{"compound": "Nb3In", "space_group": "Cmcm", "method": "DFT-r2SCAN", "calculated band-gap energy [eV]": 0.00, "observed": "Nb3In (Pm-3n): band gap 0 eV (a metal, no gap)"}
{"compound": "rhombohedral rubidium silver magnesium bromide (Rb3Ag3MgBr8)", "space_group": "R-3m", "method": "r²SCAN+rVV10", "distance between the nearest magnesium and bromine atoms [Å]": 2.72, "distance between the nearest silver and bromine atoms [Å]": 2.87, "distance between the nearest rubidium and bromine atoms [Å]": 3.34}
{"compound": "rhombohedral sodium copper phosphide (Na3Cu3P2)", "space_group": "R-3m", "method": "DFT-HSE06", "calculated min. direct gap [eV]": 1.33}
{"compound": "tetragonal intermetallic HfTiRuRh", "space_group": "P4mm", "method": "DFT-r2SCAN", "plasma frequency ω_p [eV]": 4.86, "rms band velocity at the Fermi level [×10⁵ m/s]": 4.65, "figure of merit ρ_0λ [×10⁻¹⁶ Ω m²]": 10.3, "minimum unscreened plasma frequency [eV]": 4.37, "maximum plasma energy ħω_p [eV]": 5.08, "electrical resistivity times electron mean free path (ρ·λ) for transport along the best axis [×10⁻¹⁶ Ω m²]": 9.08}
{"compound": "SrMg4ZnIn2", "space_group": "R-3m", "method": "DFT-r2SCAN", "imaginary part of the dielectric constant due to interband transitions at 0.5 eV": 70, "imaginary part of the dielectric constant due to interband transitions at 0.75 eV": 59, "imaginary part of the dielectric constant due to interband transitions at 1 eV": 61, "imaginary part of the dielectric constant due to interband transitions at 1.25 eV": 60, "imaginary part of the dielectric constant due to interband transitions at 1.5 eV": 51, "imaginary part of the dielectric constant due to interband transitions at 2 eV": 28}
{"compound": "Na2LaCeF8", "space_group": "I-4m2", "method": "r²SCAN+U", "local magnetic moment on Ce [μB]": 0.95}
{"compound": "orthorhombic intermetallic La3Rh3Ga", "space_group": "Cmcm", "method": "DFT-r2SCAN", "reflectance (λ = 450 nm) [%]": 50, "reflectance (λ = 550 nm) [%]": 51, "reflectance (λ = 633 nm) [%]": 52, "reflectance (λ = 650 nm) [%]": 53}
{"compound": "monoclinic calcium magnesium selenide (Ca2MgSe3)", "space_group": "Cc", "method": "DFT-r2SCAN", "lattice parameter a [Å]": 7.736, "length of lattice vector b [Å]": 13.61, "unit cell dimension c [Å]": 7.660, "mass per unit volume [g/cm^3]": 2.954, "avg. NN distance r_NN [Å]": 2.667, "angle β between the conventional lattice vectors a and c [deg]": 107.9}
{"compound": "BaSr2Sc2O6", "space_group": "I4/mmm", "system": "neutral Sr interstitial, 33-atom cell, from the pure elements", "method": "DFT-PBEsol", "formation energy [eV]": 4.38}
{"compound": "hexagonal intermetallic SrAu2Sn", "space_group": "P63/mmc", "method": "DFT-r2SCAN", "bulk modulus K [GPa]": 52}
{"compound": "orthorhombic intermetallic Mn3CuAl4", "space_group": "Pmmm", "method": "DFT-r2SCAN", "volume dependence of the magnetic moment, ∂ln m/∂ln V": 1.25, "bulk modulus [GPa]": 98.0}
{"compound": "rhombohedral intermetallic Au6Zn12Ga", "space_group": "R-3", "method": "DFT-r2SCAN", "N(E_F) including spin-orbit coupling [per eV per atom]": 0.23}